At the DFT-r2SCAN level, As4CsMg3RbSi [P2] (+1.5% shear strain between [010] and [100]) shows a lowest ω_opt(Γ) (< 0 if imaginary) of 42.07 cm-1, a mean high-frequency relative permittivity of 6.262 and a zero-frequency electronic refractive index (directional average) of 2.502. According to DFT-r2SCAN, CaCuSi4O10 [P4/ncc] has a distance between the nearest silicon and oxygen atoms of 1.59 Å, a distance between the nearest copper and oxygen atoms of 1.93 Å and a distance between the nearest calcium and oxygen atoms of 2.37 Å. According to r2SCAN+U shifted to the HSE06 gap, FeSn(PO4)2 [P21/m] has a calculated optical absorption onset relative to Eg of 2.05 eV, a direct absorption onset at α = 10 μm⁻¹ of 5.92 eV, a direct contribution to the absorption coefficient at 589 nm of 0.00 per μm and an ideal solar conversion efficiency of a 0.5 micron thick PV cell without phonon-assisted absorption of 4.5 %. According to DFT-HSE06, BaGa2Ge2 [Cmcm] has a calculated energy band gap of 0.00 eV. At the DFT-r2SCAN level, Na2PdF4 [P21/c] shows a shear elastic modulus of 17.5 GPa, an elastic modulus (E) of 46.5 GPa, a Poisson's ratio ν of 0.33, a density ρ of 4.04 g cm⁻³, a bulk modulus under hydrostatic loading of 41.4 GPa and a Ranganathan–Ostoja-Starzewski anisotropy index of 0.82. According to r2SCAN+rVV10, BaBiRhSb [Cmcm] has a density of states at the Fermi level with spin-orbit coupling of 0.36 per eV per atom. As measured, TlS (I4/mcm) has a volume of 25.76 Å³/atom (diffraction). At the DFT-r2SCAN level, TlS [Fm-3m] shows a V/N of 24.3 Å³ per atom. According to DFT-r2SCAN, CrRh2Ti3 [Cmmm] has a DOS at EF of 0.36 per eV per atom. At the DFT-r2SCAN level, Tl2HfW3O12 [R-3m] shows an energy above the hull (EAH) of 22 meV/atom, a crystal binding energy relative to isolated atoms of 6.16 eV per atom, a density ρ of 7.85 g cm⁻³ and an energy of formation including the spin-orbit interaction of -2.319 eV per atom. According to DFT-r2SCAN, CdGa4MnS8 [P-4] has a per-atom electron population of the occupied Ga(4p) states of 1.7, a per-atom electron population of the occupied S(3p) states of 4.7 and a S 3p-band center vs. VBM (occupied states) of -2.36 eV. According to SevenNet-0 (machine-learned potential), AlReSn [I4mm] has a lowest ω_opt(Γ) (< 0 if imaginary) of 85.73 cm-1. At the DFT-r2SCAN level, LaScPt2Ga [I-4m2] shows a maximum ρλ over the transport axes of 33.4 ×10⁻¹⁶ Ω m².